DFT results

Experiment gives NiFe (P4/mmm) a volume of 11.49 Å³/atom (diffraction). At the revTPSS level, NiFe in Pm-3m shows a V/N of 11.1 Å³/atom.

According to r2SCAN, Sc3SnO in Pm-3m has a density of states N(E) averaged over approximately EF ± 0.2 eV of 0.959 states/eV per atom, an arithmetic mean of the Voigt and Reuss shear moduli of 32.06 GPa, a Young's modulus (Voigt–Reuss–Hill average) of 87.49 GPa, a second-order elastic constant C11 of 135.4 GPa, a second-order elastic constant C12 of 93.87 GPa and a second-order elastic constant C44 of 42.90 GPa.

According to r2SCAN, Sc2ReB6 in Pbam, no. 55 has a worst-axis resistivity scaling figure of merit ρ0 × λ of 65.9 ×10⁻¹⁶ Ω m².

According to r2SCAN+SOC, AuInO2 in R-3m, no. 166 (remark: The undoped crystal's own electrons and holes change the coefficient by 10 μV/K or more up to 10¹⁸ per cm³ at 300 K, up to 10²⁰ at 600 K and up to 10²⁰ at 900 K, and the second set's often at heavier doping and lower temperature too. Those values hang on the gap, and on giving electrons and holes the same relaxation time. r2SCAN usually makes a gap too narrow. HSE06 gives these bands a gap of 0.95 eV) has an undoped conductivity σ along lattice vector a divided by scattering time τ at 300 K of 0.084 ×10¹⁸ per Ω m s, an undoped conductivity σ along lattice vector a divided by scattering time τ at 600 K of 1.5 ×10¹⁸ per Ω m s, an undoped conductivity σ along lattice vector a divided by scattering time τ at 900 K of 4.8 ×10¹⁸ per Ω m s, an undoped electrical conductivity over relaxation time along the c axis at 300 K of 0.047 ×10¹⁸ per Ω m s, an undoped electrical conductivity over relaxation time along the c axis at 600 K of 0.91 ×10¹⁸ per Ω m s and an undoped electrical conductivity over relaxation time along the c axis at 900 K of 3.0 ×10¹⁸ per Ω m s.